First-principles data

crystal	space group	case	method	remark	result	experimental value
BaAuSe2	P4mm	-	r2SCAN+rVV10	-	unscreened Drude plasma energy 4.37 eV; lowest bare plasma energy over all polarisations 0.27 eV; ħω of the lowest plasmon 10.91 eV; interband absorption onset energy 0.53 eV; opaque-surface solar absorptance α_sol 59 %; T_vis of a 10 nm film 57 %	-
CaCu5-type lanthanum pentanickel	-	-	DFT (r2SCAN)	-	average volume per atom 14.0 Å³ per atom	volume 14.42 Å³/atom (diffraction)
hexagonal Y3AgSnS7	P63, no. 173	-	hybrid DFT (HSE06)	-	calculated energy gap 2.52 eV	-
tetragonal CuGa2	I4/mcm, no. 140	-	DFT (r2SCAN)	-	Cu 3d electron count per atom (filled states) 9.7; centre of gravity of the occupied Cu 3d states with respect to the Fermi energy -3.86 eV; Ga 4s electron count per atom (filled states) 1.2; centre of gravity of the occupied Ga 4s states with respect to the Fermi energy -5.79 eV; Ga 4p electron count per atom (filled states) 2.1; centre of gravity of the occupied Ga 4p states with respect to the Fermi energy -4.19 eV	-
cubic Ti6Be23	Fm-3m, no. 225	-	DFT (r2SCAN)	-	principal EFG component Vzz at the Ti site 3.67 ×10²¹ V/m²; electric field gradient asymmetry η at the titanium nucleus 0.00; magnitude of CQ(Ti) 21.9 MHz; highest Ti NQR frequency 4.70 MHz	-
tetragonal Ag2CdGeO4	I-4, no. 82	-	DFT (r2SCAN)	-	average volume per atom 13.9 Å³ per atom	-
tetragonal Al2CS	I-42d, no. 122	-	DFT (r2SCAN)	signs depend on the cell's orientation	ionic contribution to the electro-optic coefficient r63 -0.20 pm/V; ionic contribution to the electro-optic coefficient r41 -0.27 pm/V	-
cubic Ba2InZrO6	Fm-3m, no. 225	-	DFT (r2SCAN)	-	net spin moment 0.10 μB per atom	-
hexagonal CaBi	P63/mmc, no. 194	-	DFT (LDA)	-	density of states within about 0.4 eV of the Fermi energy 0.329 states/eV per atom	-
ZrVF6	Fm-3m	-	r2SCAN+U	-	energy above the ground-state hull 2 meV per atom; ρ 3.13 g/cm^3	-
trigonal NaHf4TiCo5Sb4Te2	P3m1, no. 156	-	DFT (r2SCAN)	-	enthalpy of formation -0.71 eV per atom	-
Mg2CdHgTe4	P3m1	+2% biaxial strain in the (0001) plane, other dimensions held	DFT (r2SCAN)	-	minimum optical phonon frequency ω_min at the Γ point (imaginary modes negative) 22.39 cm-1	-
monoclinic La6CoAu2N	P21/c, no. 14	-	DFT (r2SCAN)	-	⟨V_Bader⟩(La) 26.2 Å³; ⟨V_Bader⟩(Co) 24.3 Å³; ⟨V_Bader⟩(Au) 37.8 Å³; ⟨V_Bader⟩(N) 16.1 Å³	-
orthorhombic Ba2Ag5Zn5	Pmmm, no. 47	-	DFT (r2SCAN)	-	real part of the relative permittivity at 633 nm -13; optical dielectric constant (imaginary part, 633 nm) 14	-
Ba2TeSe	R-3m	at 600 K	r2SCAN+rVV10	-	phonon thermal conductivity in the a direction inside one 100 nm grain 2.0 W/mK; κL along b in a single 100 nm grain 2.0 W/mK; intragrain lattice thermal conductivity along c for a grain size of 100 nm 2.2 W/mK	-
monoclinic lithium bisulfate	P21/c, no. 14	(100) face, terminated by H over O and S, from the bulk band edges	r2SCAN+rVV10	-	surface ionization energy 7.40 eV	-
hanawaltite (Hg7O3Cl2)	-	-	DFT (r2SCAN)	-	m*h,b 1.0 m_e; effective hole mass along the crystallographic c axis 1.1 m_e; hole mass along the a-axis 2.3 m_e	-
hexagonal cadmium monoxide	P63mc, no. 186	-	r2SCAN with spin–orbit coupling	The undoped crystal's own electrons and holes change the coefficient by 10 μV/K or more up to 10¹⁹ per cm³ at 300 K, up to 10²⁰ at 600 K and up to 10²⁰ at 900 K, and the second set's often at heavier doping and lower temperature too. Those values, of which some even have their sign reversed, hang on the gap, and on giving electrons and holes the same relaxation time. r2SCAN usually makes a gap too narrow	intrinsic electrical conductivity divided by the relaxation time at 300 K 0.26 ×10¹⁸ per Ω m s; intrinsic electrical conductivity divided by the relaxation time at 600 K 1.3 ×10¹⁸ per Ω m s; intrinsic electrical conductivity divided by the relaxation time at 900 K 2.8 ×10¹⁸ per Ω m s	-
triclinic AgZrF6	P-1, no. 2	-	DFT (r2SCAN)	-	mh* (14° from b*) 5.2 m_e; mh* (16° from c) 19 m_e; hole effective mass along a direction 14° from [11−1] 26 m_e	-
hexagonal Ba2MgIrO6	P63mc, no. 186	-	DFT (r2SCAN)	-	average volume per atom 13.8 Å³ per atom	-
orthorhombic YbGa2Se4	Cccm, no. 66	-	r2SCAN+rVV10	-	11 component of the elastic stiffness tensor in Voigt notation 116 GPa; 12 component of the elastic stiffness tensor in Voigt notation 24.3 GPa; 13 component of the elastic stiffness tensor in Voigt notation 23.5 GPa; 22 component of the elastic stiffness tensor in Voigt notation 69.9 GPa; 23 component of the elastic stiffness tensor in Voigt notation 18.1 GPa; 33 component of the elastic stiffness tensor in Voigt notation 76.4 GPa	-
triclinic CoMnP2O7	P1, no. 1	at 300 kelvin	r2SCAN+U	-	upper cut-off frequency enclosing 50% of the integrated spectral thermal conductivity κ(ω) for 100 nm grains 127 cm-1; upper cut-off frequency enclosing 90% of the integrated spectral thermal conductivity κ(ω) for 100 nm grains 401 cm-1	-
SnGe3O6	R3	at 1.5 GPa	optB88-vdW	-	average volume per atom 14.1 Å³ per atom	-
C18H14N4OS	P21	-	r2SCAN+rVV10	-	energy above the ground-state hull 223 meV per atom; cohesive energy 5.20 eV per atom; ρ 1.47 g/cm^3	-
orthorhombic BaYCuO3	Pbcm, no. 57	-	r2SCAN+rVV10	-	ρ 5.32 g/cm^3; decomposition energy ΔEd (compound minus competing phases) 66 meV per atom; cohesive energy 5.92 eV per atom	-
rhombohedral VMoMnFeAl	R3m, no. 160	-	DFT (r2SCAN)	-	Drude plasma energy ħΩ_p 1.14 eV; RMS Fermi velocity 1.79 ×10⁵ m/s; ρ·λ 70.9 ×10⁻¹⁶ Ω m²; lowest free-carrier plasma energy 0.64 eV; highest plasma frequency ωp in any direction 1.33 eV; product of resistivity and electron mean free path along the most favourable axis 54.4 ×10⁻¹⁶ Ω m²	-
Fe2Al	I41/amd	(110) surface, 3.8 Å film	r2SCAN+rVV10	-	net spin moment 1.83 μB per atom	-
Ta2Ni2Au	P4/mbm	-	hybrid DFT (HSE06)	-	density of states within about 0.2 eV of the Fermi energy 0.633 states/eV per atom	-
hexagonal BaRh6Si4	P-6m2, no. 187	-	DFT (r2SCAN)	-	r2SCAN λ⟨ω²⟩ with spin-orbit correction where applied 145 meV²; logarithmic average phonon frequency ω_log in r2SCAN, including any spin-orbit correction 20.7 meV	-
non-crystalline O0.5714In0.1429Ga0.1429Zn0.1429	-	Ni in an interstitial position (Ni_i)	hybrid DFT (HSE06)	this method missed its lab check; a learned potential made the glass; often inside a band	standard deviation over sites of the vertical charge transition level above the VBM, charge +2 to +3 0.08 eV	-
monoclinic lithium trivanadate	P21/m, no. 11	-	DFT (r2SCAN)	-	enthalpy of formation -2.50 eV per atom	-
HfO2–largely disordered Cr3Ca interface	-	-	DFT (r2SCAN)	a learned potential made the glass; this method failed its lab check	effective work function (EWF) 3.432 eV	-